Computed values

We ran the Boltzmann equation for a metal (on r2SCAN's electron-phonon coupling, with PBEsol's spin-orbit correction) on C49 HfSi2 (Cmcm) and found that its r2SCAN electron mean free path at 300 K, including any spin-orbit correction is 13.2 nm, its phonon-limited electrical resistivity at 300 K is 18.28 μΩ-cm, its ρ(300 K) for 8 nm × 8 nm wire (r2SCAN, SOC-corrected where applicable) is 30.5 μΩ-cm, its Drude momentum relaxation time of electrons at 300 K in r2SCAN, with any spin-orbit coupling correction included is 18.0 fs, its r2SCAN electrical resistivity anisotropy ratio (max/min, including any SOC correction) is 3.17 and its phonon-limited resistivity at 300 K along the most conductive direction (r2SCAN, with any spin-orbit correction) is 12.90 μΩ-cm. When it is measured, the resistivity is 50 μΩ cm (295 K). We ran phonons alone in r2SCAN, at 300 K on CoNiBe2 (I4/mmm) and found that its r2SCAN electron mean free path at 300 K, including any spin-orbit correction is 23.8 nm and its phonon-limited electrical resistivity at 300 K is 3.72 μΩ-cm. We ran phonons alone in r2SCAN, at 300 K on CaY2S3 (P-3m1) and found that its r2SCAN electron mean free path at 300 K, including any spin-orbit correction is 5.5 nm and its ρph(300 K) from r2SCAN with any SOC correction is 48.97 μΩ-cm. When LaGe (Cmcm) is calculated with phonons alone in r2SCAN, at 300 K, the r2SCAN electron mean free path at 300 K, including any spin-orbit correction is 3.5 nm and the ρph(300 K) from r2SCAN with any SOC correction is 66.12 μΩ-cm. When La2O (P4/mmm) is calculated with phonons alone in r2SCAN, at 300 K, the r2SCAN electron mean free path at 300 K, including any spin-orbit correction is 1.9 nm and the phonon-limited electrical resistivity at 300 K is 57.24 μΩ-cm. We ran phonons alone in r2SCAN, at 300 K on La2Y2Rh3 (I213) and found that its r2SCAN electron mean free path at 300 K, including any spin-orbit correction is 2.3 nm and its ρph(300 K) from r2SCAN with any SOC correction is 131.47 μΩ-cm.